La2NiO4 (P42/ncm) was studied in r2SCAN, where its Néel point equals 240 K, its T_MFA equals 530 K, its TCW equals -488 K and its magnon bandwidth equals 155 meV. Measurements on La2NiO4 (Cmce) find a Néel temperature of 320 K (roughly, in a field of 1 T, by SQUID magnetometry, on a single crystal). Measurements on La2NiO4 (phase not stated) find a Curie-Weiss temperature of -500 K (approximate, high-temperature Curie-Weiss fit, magnetic susceptibility).
Within r2SCAN+U, F6 Fr1 Mg1 Ni1 (#74) is found to have a Néel point of 27 K, a T_MFA of 151 K, a TCW of -146 K, a magnon bandwidth of 79 meV, a maximum spin-wave velocity of 43 km s⁻¹ and a slowest magnon speed of 5.6 km s⁻¹.
Within r2SCAN, L10 VPt (remark: With all its spins parallel, the crystal lies 43 meV per spin above this order in r2SCAN, which is far less than in the model. So its spins don't follow the model, and none of these values can be relied on) is found to have a Néel point of 320 K, a T_MFA of 511 K, a TCW of -1340 K, a magnon bandwidth of 269 meV and a maximum spin-wave velocity of 100 km s⁻¹.
Co1 F4 K1 (#63) was studied in r2SCAN+U, where its Néel point equals 179 K, its T_MFA equals 444 K, its TCW equals -458 K, its magnon bandwidth equals 57 meV and its maximum spin-wave velocity equals 26 km s⁻¹.
Fe1 Ir1 La2 Si4 (#38) was studied in r2SCAN (remark: The state that began with all its spins parallel has lost its moments, and lies 47 meV per spin above this order in r2SCAN, which is far less than parallel spins do in the model. So its spins don't follow the model, and none of these values can be relied on), where its Néel point equals 347 K, its T_MFA equals 481 K, its TCW equals -498 K, its magnon bandwidth equals 226 meV, its maximum spin-wave velocity equals 130 km s⁻¹ and its slowest magnon speed equals 77 km s⁻¹.
Within r2SCAN, Cr1 Mg14 Ni1 O16 (#47) is found to have a Néel point of 141 K, a T_MFA of 389 K, a TCW of -163 K, a magnon bandwidth of 156 meV and a maximum spin-wave velocity of 10 km s⁻¹.
Within r2SCAN, Mn1 P1 Ta1 (#62) is found to have a Néel point of 721 K, a T_MFA of 1010 K, a magnon bandwidth of 323 meV and a maximum spin-wave velocity of 62 km s⁻¹. In experiments on it, the Néel temperature is 242 K (by electrical resistivity, the higher of two crystals, the other at 225 K).
Ba4LaCrTi4O15 (Cmmm) was studied in r2SCAN, where its Néel point equals 85 K, its T_MFA equals 296 K, its TCW equals -294 K, its magnon bandwidth equals 53 meV and its maximum spin-wave velocity equals 30 km s⁻¹.